First-principles data

Within r2SCAN, Ba₂AgAu₆Si [R3̄m, No. 166] is found to have an electric field gradient (EFG) V_zz at barium nuclei of -0.60 ×10²¹ V/m², an EFG asymmetry parameter η at the Ba site of 0.16, an abs(C_Q) for Ba of 3.45 MHz, a highest pure quadrupole resonance frequency of barium of 1.73 MHz, an electric field gradient (EFG) V_zz at silver nuclei of -11.3 ×10²¹ V/m² and an EFG asymmetry parameter η at the Ag site of 0.01.

Within PBEsol, Cd₂YSbO₆ [R3, No. 146] is found to have a Θ_D (elastic) of 439.5 K.

Ga2S2Te [I41md] (-3% biaxial strain in the (110) plane) was studied in r2SCAN, where its reciprocal of the direction-averaged inverse hole effective mass equals 0.539 mₑ.

lead tungsten oxide [C2/c, No. 15] (on the lattice of CeWO4) was studied in PBEsol, where its mean nearest-neighbour distance equals 1.898 angstrom and its mean Pb-site bond distance (CN = 8) equals 2.474 angstrom.

Within r2SCAN+U, TiTaO₄ [P2₁/c, No. 14] is found to have a C11 of 334 GPa, a C12 of 187 GPa, a C13 of 148 GPa, a C22 of 303 GPa, a C23 of 178 GPa and a C33 of 371 GPa.

Within N12-SX, SbGa₃Se₆ [P2₁/m, No. 11] (on the lattice of SbAs3Se6) is found to have a calculated energy gap of 1.36 eV.

Ga₂AlNSb₂ [I4̄m2, No. 119] was studied in HSE06, where its electronic density of states near the Fermi level (within about 0.2 eV) equals 0.322 states/eV per atom.

A slab model of the (110) surface of Ru₃PtGeSi₃ (about 11 Å thick, with Ga for the outermost Si) was studied in LDA, where its electronic density of states near the Fermi level (within about 0.2 eV) equals 0.378 states/eV per atom.

Li₅TcO₅ [C2/m, No. 12] was studied in r2SCAN, where its hole effective mass along a direction 25° from [101] equals 1.9 mₑ and its m_h* (∥ b) equals 11 mₑ.

Within r2SCAN+SOC, TlMnSbCl₆ [P312, No. 149] is found to have a magnetic anisotropy energy (MAE) of 0.0075 meV per magnetic atom.

Negative charge carriers (e⁻) in Li₂SnS₃ [C2/c, No. 15] was studied in r2SCAN+SOC, where its thermopower at room temperature for a doping level of 1e+18 cm⁻³ equals -520 μV K⁻¹, its thermopower at room temperature for a doping level of 1e+19 cm⁻³ equals -325 μV K⁻¹, its thermopower at room temperature for a doping level of 1e+20 cm⁻³ equals -155 μV K⁻¹ and its thermopower at room temperature for a doping level of 1e+21 cm⁻³ equals -63 μV K⁻¹.

Within r2SCAN+rVV10, BaCuTaS₄ [P2₁/m, No. 11] is found to have an electric field gradient (EFG) V_zz at barium nuclei of 4.40 ×10²¹ V/m², an EFG asymmetry parameter η at the Ba site of 0.35, an abs(C_Q) for Ba of 25.1 MHz, a highest pure quadrupole resonance frequency of barium of 12.8 MHz, an electric field gradient (EFG) V_zz at copper nuclei of -2.79 ×10²¹ V/m² and an EFG asymmetry parameter η at the Cu site of 0.01.

CsTlNbCl6 [C2/c] was studied in r2SCAN+rVV10, where its mean atomic spin moment of niobium including its induced spin density equals 1 μ_B.

Within r2SCAN, NbNi₆Al [P4/mmm, No. 123] is found to have a maximum phonon energy of 43 meV.

C₁₅H₁₀N₂S [P1̄, No. 2] was studied in r2SCAN+rVV10, where its n(C 2p) per atom summed over filled states equals 2.8, its normalized first moment of the occupied C 2p projected density of states about the VBM equals -5.39 eV, its n(H 1s) per atom summed over filled states equals 0.7, its normalized first moment of the occupied H 1s projected density of states about the VBM equals -6.57 eV, its n(N 2p) per atom summed over filled states equals 3.6 and its normalized first moment of the occupied N 2p projected density of states about the VBM equals -5.18 eV.

Within r2SCAN, SrZnAsF [P4/nmm, No. 129] (at 300 K) is found to have an intragrain lattice thermal conductivity along a for a grain size of 100 nm of 3.7 W/m-K, a lattice contribution to the thermal conductivity along b within one grain of size 100 nm of 3.7 W/m-K and a single-grain lattice thermal conductivity κ_l (c axis, 100 nm grain) of 1.8 W/m-K.

ZrGeTeSe₃ [Cmc2₁, No. 36] was studied in r2SCAN+rVV10, where its electric field gradient (EFG) V_zz at zirconium nuclei equals -3.38 ×10²¹ V/m², its EFG asymmetry parameter η at the Zr site equals 0.23, its abs(C_Q) for Zr equals 14.4 MHz, its highest pure quadrupole resonance frequency of zirconium equals 4.27 MHz, its electric field gradient (EFG) V_zz at germanium nuclei equals -12.5 ×10²¹ V/m² and its EFG asymmetry parameter η at the Ge site equals 0.07.

Within PBEsol, BeGa₂SiN₄ [I4̄2m, No. 121] is found to have an ε_s of 9.7.

Within r2SCAN, MgCu2-type YbNi₂ is found to have a heat of formation of -0.32 eV per atom. When YbNi2 (Fd-3m) is measured, the formation enthalpy is -96.01 kJ/mol (Knudsen effusion vapour pressures).

A neutral vacant N site (Va_N) in Sr₄SnN₄ [P1̄, No. 2] was studied in r2SCAN+rVV10 (remark: unsure), where its M_tot(with vacancy) − M_tot(pristine) equals 0.00 μ_B.

Rb₃AuPo [P6₃/m, No. 176] was studied in r2SCAN+rVV10, where its CIELAB lightness L* equals 42, its CIELAB a* equals 1, its CIELAB yellow-blue coordinate b* equals -8 and its C* value in CIELAB color space equals 8.

Within Stillinger-Weber (force field), metacinnabar (mercury(II) sulfide) (+3% biaxial strain in the (001) plane, other dimensions held) is found to have a softest optical mode frequency at q = 0 (negative if unstable) of 328.4 1/cm.

Within r2SCAN, AuIr₂O₂F₈ [P1̄, No. 2] is found to have a magnetization M of 0.00 μ_B/atom.

Within PBEsol, CrCo₇ [P6̄m2, No. 187] (remark: doubtful; without LO-TO splitting) is found to have a top zone-centre optical mode of 309 1/cm.